DFT results

monoclinic Sc4Se5S [Pm] | PBEsol | atomic volume 23.3 Å3/atom
rhombohedral CdZn3O4 [R3m] | HSE06 | theoretical band-gap energy 1.64 eV [measured: CdZn3O4 (alloy, P63mc): band gap 2.46 eV (film, near-band-edge luminescence)]
Ta5GaGe2 [I4/mcm] | r2SCAN | imaginary part of the interband dielectric function at 0.5 eV 73 | imaginary part of the interband dielectric function at 0.75 eV 54 | imaginary part of the interband dielectric function at 1 eV 38 | imaginary part of the interband dielectric function at 1.25 eV 30 | imaginary part of the interband dielectric function at 1.5 eV 27 | imaginary part of the interband dielectric function at 2 eV 20
rhombohedral Sc8C3OS4 [R-3m] | r2SCAN | theoretical band-gap energy 0.00 eV
monoclinic Na3Bi2SbS6 [C2/m] | HSE06 | theoretical band-gap energy 1.64 eV
hexagonal Re3N [P-6m2] | r²SCAN+rVV10 | magnetization M 0.00 μB per atom
triclinic V9O17 [P-1] | r²SCAN+U | E above hull 3 meV atom⁻¹ | density 4.65 g/cm³
rhombohedral CaAuTiNbO6 [R3] | r2SCAN | shear modulus G 38 GPa | modulus of elasticity in tension 106 GPa
DyTh3Pd12 [P4/mmm] | r2SCAN | optical transmission window width above the lowest-energy plasmon 0.20 eV | width of the spectral range with hyperbolic behavior 0.00 eV | chroma 2 | lightness L* 77 | a* 1 | b* component in CIE L*a*b* color space -2
Cd4TeSe3 [R3m] | r²SCAN+rVV10 | Se 4p orbital occupancy per atom 5.2 | occupied Se 4p band center relative to the valence band maximum -2.58 eV
monoclinic CaPbSiO5 [C2/c] | r2SCAN | band gap Eg neglecting spin-orbit coupling (r2SCAN) 2.39 eV
orthorhombic CaSeS [Cmcm] | rev-vdW-DF2 | density of states within about 0.2 eV of the Fermi energy 0.043 states/eV per atom
monoclinic GaZr5S8 [C2/m] | r2SCAN | second-order elastic constant C11 90.6 GPa | second-order elastic constant C12 22.8 GPa | second-order elastic constant C13 37.5 GPa | second-order elastic constant C22 127 GPa | second-order elastic constant C23 41.5 GPa | second-order elastic constant C33 72.0 GPa
rhombohedral KAg2AsCl6 [R3] | r2SCAN | band gap Eg neglecting spin-orbit coupling (r2SCAN) 2.94 eV
monoclinic C5H2F4N2 [P2_1/c] | r²SCAN+rVV10 shifted to the HSE06 gap | E_onset (direct absorption, α = 1/μm) 4.93 eV | theoretical absorption onset relative to the band gap 0.00 eV | E_onset (direct absorption, α = 10/μm) 4.94 eV | direct-transition absorption coefficient α(589 nm) 0.00 per μm | ideal solar conversion efficiency of a 0.5 micron thick PV cell without phonon-assisted absorption 0.0 %
tetragonal PdSn2 [I4_1/acd] | r2SCAN | E_coh 3.87 eV per atom
monoclinic HfZr4N [C2/c] | r2SCAN | color coordinate L* 80 | color coordinate a* 0.00 | b* 2 | chroma in the CIE L*a*b* colour space 2
BeZn3O4 [P-4m2] | r2SCAN | min. optical phonon freq. at Γ (imag. as negative) 96.41 cm⁻¹ | mean electronic dielectric constant ε∞ 3.960 | n∞ (orientational average) 1.990
monoclinic YFeF6 [C2/m], 2D sheet, 1 layer | rVV10 | maximum atom-resolved spin moment 4.059 μB
Ti2TaMo2 [R-3m] | r²SCAN+rVV10 (remark: the magnetic order is undecided) | maximum local moment m_max 0.09 μB | saturation magnetization 0.03 T | absolute DOS spin polarization at EF 3 % | energy by which FM order is favored over the best competing order 0.0 meV per magnetic atom
tetragonal BaAg2GaTe4 [I-42m] | r²SCAN+rVV10 | gallium electric field gradient (Vzz) 1.36 ×10²¹ V/m² | EFG asymmetry parameter η at the Ga site 0.00 | absolute value of the nuclear quadrupole coupling constant of gallium 5.64 MHz | highest ν_NQR(Ga) 2.82 MHz | tellurium electric field gradient (Vzz) -38.0 ×10²¹ V/m² | EFG asymmetry parameter η at the Te site 0.03
wurtzite-stannite copper cadmium tin sulfide, dysprosium incorporated on the cadmium sublattice | HSE06 (remark: 4f levels left out) | trap level Et − Ev (+1/0) 1.12 eV | trap depth Ec − Et (+1/0) 0.01 eV
triclinic Sb8Se3S9 [P-1], selenium vacancy defect, site 2i at 0.27 0.3 0.29, in the growth that favours it most | r²SCAN+rVV10 with HSE06 band edges (remark: further charges may be stable) | defect formation energy E^f for a mid-gap Fermi level 0.80 eV
monoclinic Tl3Y2USe6 [C2/m] | r²SCAN+rVV10 | electron effective mass for density of states calculations 3.1 m₀ | effective density of states in the conduction band at 300 K 1.4e+20 per cm³ | splitting between the lowest CB and the next like-spin CB 0.03 eV | valence-band hole effective mass 39 m₀ | hole DOS mass mdh 16 m₀ | effective DOS Nv (T = 300 K) 1.7e+21 per cm³
orthorhombic aluminum tetraoxycarbide [Cmc2_1] | r2SCAN | αe 1.14 | polaron binding energy for electrons 112 meV | polaron mass for electrons 0.49 m₀ | averaged LO-phonon energy ELO 96 meV
tetragonal NiSi5P4 [I-4] | r²SCAN+rVV10 | density 3.02 g/cm³ | formation energy with respect to competing phases 10 meV atom⁻¹ | cohesive energy 4.56 eV per atom
monoclinic Sc5S6 [C2/m] | r2SCAN | unscreened free-electron (Drude) plasma energy 4.22 eV | minimum principal-axis bare plasma energy ħω_p,min 3.76 eV | lowest bulk plasmon energy 1.97 eV | photon-energy span of the clear window above the plasmon 0.74 eV | LSPR quality factor −ε′/ε″ (λ = 633 nm) 0.02 | solar absorptance αs (opaque) 52 %
monoclinic CaMoN3 [C2/m] | r2SCAN | average partial charge on calcium by Bader partitioning 1.55 e | average partial charge on molybdenum by Bader partitioning 2.22 e | average partial charge on nitrogen by Bader partitioning -1.26 e
triclinic C16H14Cl2N4OZn [P-1] | r²SCAN + SOC | r2SCAN Eg w/ SOC 3.65 eV
3R-AgScO2 | r2SCAN | bulk elastic modulus 137 GPa
orthorhombic V5Cr6Al [Immm] | r²SCAN + SOC | anisotropy constant K 0.045 MJ/m³ | anisotropy energy E_ani 0.0040 meV per magnetic atom | magnetocrystalline anisotropy field μ₀H_A 0.22 T | magnetic hardness parameter 0.46 | theoretical limit of the magnetic energy product (BH)_max 51 kJ/m³ | spin contribution to the magnetization 0.51 T
rhombohedral LiTaO3(11-20)/trigonal CaCd2Sb2(10-11) junction | r²SCAN+rVV10 with HSE06 band edges | VBM of LiTaO3 relative to CaCd2Sb2 -4.53 eV | CBM of LiTaO3 relative to CaCd2Sb2 0.13 eV